DFT results

Q: What does HSE06 hybrid DFT give for rhombohedral hafnium aluminum carbide HfAl4C4 [#160]?
A: The computed band gap is 0.0 eV.

Task: estimate the vdW-DF3-opt1 result for trigonal Hf2SSe5Ti [#156] (+1.5% biaxial strain in the (0001) plane) (remark: doubtful: the gap is so narrow that the bands may be crossed or inverted).
Answer: computed band gap 0.1 eV

Task: estimate the HSE06 hybrid DFT result for tetragonal intermetallic PtAl4Sn [#123].
Answer: computed band gap 0.0 eV

Task: estimate the r2SCAN meta-GGA result for monoclinic strontium mercury titanium oxide SrHgTi2O6 [#15].
Answer: computed band gap 3.5 eV

Task: estimate the r2SCAN+U result for orthorhombic lanthanum gold ruthenium oxide LaAuRuO4 [#26].
Answer: computed band gap 0.8 eV

Task: estimate the HSE06 hybrid DFT result for the orthorhombic silver sulfide Ag2S3 (100) surface [#43] (15.0 Å film).
Answer: computed band gap 1.8 eV

Task: estimate the HSE06+D3 result for chalcopyrite GaLiTe2.
Answer: computed band gap 2.4 eV
Experiment gives GaLiTe2 (I-42d) a band gap of 2.41 eV (chalcopyrite, single crystal, 298 K).

Q: What does HSE06+D3 give for monoclinic C5FeO5 [#15] (at 1.5 GPa)?
A: The computed band gap is 4.8 eV.

Q: What does r2SCAN+rVV10 give for BaZr4S8 [R-3m]?
A: The computed band gap is 0.0 eV.

Task: estimate the LMBJ result for triclinic C10H4N2S2 [#2] (+1% biaxial strain in the (010) plane, other dimensions held).
Answer: computed band gap 2.3 eV

Q: What does HSE06 hybrid DFT give for monoclinic copper ruthenium fluoride Cu3RuF8 [#5]?
A: The computed band gap is 0.1 eV.

Q: What does HSE06 hybrid DFT give for rhombohedral zinc indium aluminum selenide Zn3InAlSe6 [#146] (+3% biaxial strain in the (0001) plane)?
A: The computed band gap is 2.1 eV.

Task: estimate the HSE06 hybrid DFT result for monoclinic lithium thulium indium chloride LiTmIn2Cl6 [#14] (remark: 4f levels left out).
Answer: computed band gap 4.3 eV

Q: What does HSE06 hybrid DFT give for trigonal rubidium thallium chromium oxide Rb3TlCr2O8 [#164]?
A: The computed band gap is 3.7 eV.

Q: What does r2SCAN+rVV10 give for monoclinic titanium telluride Ti5Te8 [#12]?
A: The computed band gap is 0.0 eV.

Q: What does HSE06 hybrid DFT give for a disordered solid solution of CdMgSe (50% Cd) [#186]?
A: The computed band gap is 2.5 eV.

Q: What does HSE12s give for In [R-3m]?
A: The computed band gap is 0.0 eV.
In experiments on In (I4/mmm), the band gap is 0 eV (a metal, no gap).

Task: estimate the HSE06 hybrid DFT result for monoclinic silver copper fluoride AgCuF4 [#14].
Answer: computed band gap 2.2 eV

Q: What does r2SCAN meta-GGA give for rhombohedral intermetallic SrPdAu2 [#166]?
A: The computed band gap is 0.0 eV.

Q: What does WC give for orthorhombic intermetallic Zr2TiNb6 [#69] (at 9 GPa)?
A: The computed band gap is 0.0 eV.

Q: What does HSE06 hybrid DFT give for CaMn5Br12 [C2/m]?
A: The computed band gap is 4.2 eV.

Task: estimate the PBEsol+SOC result for tetragonal lutetium palladium zinc silicide Lu2Pd3ZnSi4 [#115].
Answer: computed band gap 0.0 eV

Q: What does DD-r2SCANH give for trigonal CLaN2O2Y [#156]?
A: The computed band gap is 5.9 eV.

Task: estimate the r2SCAN+U result for tetragonal GeMoO4 [#109].
Answer: computed band gap 0.4 eV

Task: estimate the HSE06 hybrid DFT result for the orthorhombic hafnium cobalt germanide Hf3CoGe2 (100) surface [#62] (5.3 Å film).
Answer: computed band gap 0.0 eV

Q: What does r2SCAN meta-GGA give for SrRhC2 [P41]?
A: The computed band gap is 0.0 eV.

Task: estimate the TM result for tetragonal intermetallic Mg2PtCu [#123].
Answer: computed band gap 0.0 eV

Task: estimate the r2SCAN meta-GGA result for orthorhombic radium gold bromide RaAu2Br6 [#71].
Answer: computed band gap 0.0 eV

Q: What does r2SCAN+D3(BJ) give for monoclinic C4H3N3 [#7] (+4.5% uniaxial strain along [001], other dimensions held)?
A: The computed band gap is 4.6 eV.

Q: What does HSE06 hybrid DFT give for Ni2VTe3 [P21/m]?
A: The computed band gap is 0.0 eV.

Q: What does PBEsol0 give for tetragonal ordered Mg0.25Zn0.75S [#115]?
A: The computed band gap is 4.1 eV.
When Mg0.25Zn0.75S (alloy, P63mc) is measured, the band gap is 3.95 eV (film, 300 K, optical transmission).

Q: What does HSE06 hybrid DFT give for Mg4Sn3GeN8 [P1]?
A: The computed band gap is 2.6 eV.